When Ca5Au2Cd in I4/mcm, #140 is calculated with r²SCAN+rVV10, the volume is 28.8 Å³/atom.

We ran GGA-PBEsol on ordered Mg2Sn0.75Si0.25 in Pm-3m, #221 and found that its volume is 24.4 Å³/atom.

When Li2TiP2 in I-42d is calculated with r²SCAN+rVV10, the volume is 18.9 Å³/atom.

We ran r²SCAN on TiVC2 in P4/mmm, #123 and found that its volume is 9.5 Å³/atom.

We ran MACE-MPA-0 (machine-learned potential) on SnSi3 in Cmcm and found that its volume is 23.7 Å³/atom.

When HgF in I4/mmm, #139 is calculated with optB86b-vdW, the volume is 18.8 Å³/atom. When it is measured, the volume is 18.25 Å³/atom (diffraction).

When KCdP in P-6m2 is calculated with r²SCAN, the volume is 28.2 Å³/atom.

We ran r²SCAN on Ca3AgRuO6 in C2, #5 and found that its volume is 13.9 Å³/atom.

When Cu5F14 in P-1, #2 is calculated with r²SCAN, the volume is 11.0 Å³/atom.

We ran r²SCAN on Sr3AsN in Pnma, #62 and found that its volume is 26.4 Å³/atom.

We ran r²SCAN+rVV10 on Cs2MoTc2As3 in Amm2, #38 and found that its volume is 27.0 Å³/atom.

We ran MACE-MPA-0+D3(BJ) (machine-learned potential) on ordered ZnS0.5Te0.5 in P3m1, #156 ((0001)-plane biaxial strain: -3%) and found that its volume is 22.7 Å³/atom.

When ScAuGe in P63mc (+3% biaxial strain in the (11-20) plane) is calculated with GGA-PBEsol, the volume is 18.8 Å³/atom. When unstrained ScAuGe (P63mc) is measured, the volume is 18.34 Å³/atom (diffraction).

When Pd4Cu3In in I4/mmm is calculated with r²SCAN, the volume is 14.2 Å³/atom.

When rock-salt CaTe is calculated with GGA-PBE, the volume is 32.7 Å³/atom. Experiment gives it a volume of 31.93 Å³/atom (diffraction).

We ran r²SCAN on Mn2NiPdAs2 in P4/nmm, #129 and found that its volume is 15.3 Å³/atom.